DFT results

2H-tungsten disulphide (P6₃/mmc) | HSE06+D3 | volume per atom 18 Å^3/atom; vs experimental value: volume 17.68 Å³/atom (diffraction)